1. rhombohedral ZrI2 (space group R3m): HSE06 hybrid DFT calculated direct gap E_g^dir 1.63 eV [experiment: ZrI2 (α (β-MoTe2 type), P21/m): band gap 0.1 eV (approximate, electrical)]
2. double perovskite Ba2MnWO6: RPBE calculated band gap 0.26 eV
3. tetragonal NaMgBi (space group P4/nmm): HSEsol calculated band gap 0.72 eV
4. L12 ScGa3 (space group Pm-3m): DFT-LDA mean atomic volume 16.0 Å^3/atom [experiment: volume 17.17 Å³/atom (diffraction)]
5. hexagonal Ti3Se4 (space group P6_3/m): PBEsol+DMFT at 600 K with a fixed double counting, paramagnetic m*/m_DFT from DMFT 1.3, DMFT Sommerfeld coefficient C_el/T per formula unit 8.7 mJ/(mol K²), largest instantaneous local magnetic moment along one axis from DMFT 1.61 Bohr magnetons, maximum single-axis long-lived local moment of the paramagnetic phase from DMFT 0.2 Bohr magnetons
6. orthorhombic TiRhAs (space group Pnma): r2SCAN+rVV10 ρ_calc 8.43 g/cm^3, energy relative to competing phases 30 meV per atom, atomization energy per atom 5.58 eV atom⁻¹, electronic DOS g(E_F) 0.14 per eV per atom
7. hexagonal Y4Bi2S3 (space group P-6m2): DFT (PBEsol) cell parameter a 8.392 Å, c lattice constant 4.017 Å, ρ_calc 5.895 g/cm^3, mean NN distance 2.801 Å, average distance between Bi and its 6 nearest neighbours 3.147 Å
8. cubic SrHg (space group Pm-3m): DFT (PBE) formation energy from the elements -0.55 eV atom⁻¹
9. β-GaS (space group P63/mmc): r2SCAN meta-GGA calculated Kane energy at the minimum direct band gap 2.91 eV, calculated blueshift of the optical absorption onset from the electronic band gap 0.52 eV
10. delafossite CuScO2 (space group R-3m): rigid-ion Morse (force field) mean atomic volume 12.7 Å^3/atom [experiment: volume 12.75 Å³/atom (diffraction)]
11. monoclinic MoO2(SeO3) (space group P2_1/m): r2SCAN+rVV10 maximum zone-center phonon frequency without the nonanalytic correction 1021 cm⁻¹, dominant Raman peak position (700–1400 cm⁻¹ window) 762 cm⁻¹, Raman scattering efficiency of the strongest peak in the 700–1400 cm⁻¹ range 1274.1 10⁻⁹ per cm and steradian, total Raman efficiency S_tot in the 700–1400 cm⁻¹ window without LO lines 2850.0 10⁻⁹ per cm and steradian, area of the most intense Raman band in the 700–1400 cm⁻¹ range as a percentage of the full-spectrum area 29 %
12. orthorhombic LaGdRh2Sn4 (space group Amm2): r2SCAN meta-GGA total magnetic moment per atom 0.00 μB/atom
13. tetragonal Tl4SnSe3 (space group I4cm): r2SCAN+rVV10 formation energy from the elements -0.43 eV atom⁻¹
14. silicon containing 10^20 boron atoms per cm³ as grown in a 10^−4 bar hydrogen ambient at 900 °C: VASP (PBEsol with hybrid band edges) common logarithm of the number of holes per cubic centimeter 20.00, acceptor ionisation energy 0.0274 eV, supersaturation of the dopant 0.306 eV
15. tetragonal NbAl2Ir (space group P4/mmm): r2SCAN meta-GGA (remark: without LO-TO splitting) highest-frequency Γ mode without LO–TO splitting 374 cm⁻¹
16. rhombohedral NaTlO (space group R3m): r2SCAN meta-GGA ρ_calc 6.72 g/cm^3, energy relative to competing phases 15 meV per atom, atomization energy per atom 3.06 eV atom⁻¹